Computed values

Crystal; Symmetry; Case; Method; Remark; Result; expt.
rock-salt NaBr; -; +1% uniaxial strain along [001]; MACE-MPA-0 (machine-learned potential); -; "E_strain 0.278 meV atom⁻¹; σ (uniaxial, tension positive) 0.317 GPa"; -
tetragonal Re5Al4Si6; I4; -; r2SCAN; -; volume 13.3 Å^3/atom; -
CsCl-type RuSi; Pm-3m; -; r2SCAN; -; bulk resistivity at room temperature 4.7 μΩ-cm; -
orthorhombic La2NIBr2; Ima2; -; r2SCAN; -; volume 29.3 Å^3/atom; -
CsSnCl3; R3m; -; r2SCAN+rVV10; -; total magnetic moment per atom 0.00 μ_B/atom; -
diamond NV⁻ (cap Ge, side Si, ε = (−1, +2, −1.5)%); -; -; PBE (216 sites); -; "spin-Hamiltonian parameter D 2176 MHz; ¹³C hyperfine dipole–dipole term b at the C1 position 23.1 MHz"; -
tetragonal Fe2PtGe; I-4m2; -; r2SCAN; -; "maximum local magnetic moment 3.00 μ_B; saturation magnetization 1.26 T; absolute DOS spin polarization at EF 9 %; energy change from FM to the most stable non-FM ordering 87.8 meV per magnetic atom"; -
monoclinic RbSeO2F; Cc; -; at 0 K, r2SCAN; -; "largest linear electro-optic coefficient at constant strain 11.89 pm/V; clamped n³r along the optimal direction 54.0 pm/V; maximum clamped n³r/ε (ε along the applied field) 6.71 pm/V"; -
TlPb2Ta3O10; P4/mmm; -; DD-r2SCANH with spin-orbit coupling; -; calculated band gap 3.67 eV; -
tetragonal BaFe2N2; I4/mmm; -; r2SCAN; -; "ΔE vs. competing phases 115 meV atom⁻¹; N(EF) 0.18 per eV per atom"; -
wurtzite CdSe; -; at 2 GPa; LDA; -; effective mass of electrons 0.05 m₀; CdSe (wurtzite, P63mc) at ambient pressure: electron mass = 0.13 m_e (300 K)
cubic Cu3Al; Pm-3n; -; AM05; -; average DOS within approximately ±0.2 eV of the Fermi level 0.263 states/eV per atom; -
rock-salt YS; Fm-3m; +2% uniaxial strain along [110]; WC; -; "average DOS within approximately ±0.2 eV of the Fermi level 0.435 states/eV per atom; average Fermi velocity 8.929 10⁵ m/s; orientationally averaged unscreened plasma frequency 6.899 eV; orientation-averaged ρλ product 9.885 10⁻¹⁶ Ω m²"; -
rhombohedral MgZnO2; R3m; -; PBEsol; -; bulk modulus 133 GPa; -
cubic Gd2MgCu; Fm-3m; -; PBE; -; volume 24.8 Å^3/atom; -
rhombohedral Ag4SnTeSe2; R-3m; -; r2SCAN+rVV10; -; "density 7.32 g cm⁻³; ΔE vs. competing phases 80 meV atom⁻¹; cohesive energy of the solid 3.14 eV atom⁻¹; N(EF) 0.04 per eV per atom"; -
monoclinic AgGaTeSe; Cc; start: r²SCAN; G0W0 from r2SCAN; -; "minimum direct G0W0 band gap (r2SCAN starting point) 1.35 eV; Eg,dir − Eg (G0W0 on r2SCAN) 0.00 eV"; -
defect chalcopyrite HgGa2Te4; I-4; -; HSE06; -; calculated band gap 1.53 eV; -
tetragonal NiCuAl2; P4/mmm; Au_Cu, 25% Au; WC; doubtful: the average over energy may be far from the value at the Fermi level itself, and can even change the other way; average DOS within approximately ±0.4 eV of the Fermi level 0.253 states/eV per atom; -
orthorhombic MoAg; Pmma; -; PBE; -; "average DOS within approximately ±0.2 eV of the Fermi level 0.871 states/eV per atom; average Fermi velocity 3.705 10⁵ m/s"; -
trigonal Ba2SrSi6; P-3m1; -; PBE; -; calculated band gap 0.00 eV; -
CrFeAs4; P2/m; -; r2SCAN; -; total magnetic moment per atom 0.00 μ_B/atom; -
Cs2NaCuH6; I4/mmm; -; r2SCAN; -; "density 3.11 g cm⁻³; ΔE vs. competing phases 100 meV atom⁻¹; cohesive energy of the solid 2.12 eV atom⁻¹"; -
rhombohedral RbLuOS; R3m; (11-20) face, 5.5 Å film; PBE; -; surface energy γ 0.43 J m⁻²; -
GaAl2PAs2; P3m1; at 2 GPa; PBEsol; -; "lowest zone-center optical phonon frequency (negative if imaginary) 59.37 cm⁻¹; relative permittivity εr (electronic contribution, averaged over directions) 10.09"; -
cubic Ti2TcRu; Fm-3m; -; r2SCAN; -; volume 14.6 Å^3/atom; -
trigonal BaCa2As2; P-3m1; -; PET-OMat-S (machine-learned potential); -; volume 33.5 Å^3/atom; -
B1 CaS; -; at 4 GPa; PBEsol; -; volume 21.1 Å^3/atom; CaS (Fm-3m) at ambient pressure: volume = 23.03 Å³/atom (diffraction)
trigonal MgPd2Al2; P-3m1; -; r2SCAN; -; "photon-energy span of the hyperbolic band 0.00 eV; CIELAB chroma C*ab 15; lightness L* 77; a* (CIE 1976 L*a*b*) 13; CIELAB b* 9; smallest principal value of ħω_p 6.70 eV"; -
B2 AuZn; Pm-3m; -; revTPSS; -; volume 15.1 Å^3/atom; volume = 15.48 Å³/atom (diffraction)
orthorhombic CsSnSb; Imm2; -; r2SCAN+rVV10; -; total magnetic moment per atom 0.00 μ_B/atom; -
L12 LuAl3; -; -; r2SCAN; -; "electron-phonon interaction constant lambda 0.246; mean free path of electrons at 300 K 20.21 nm"; -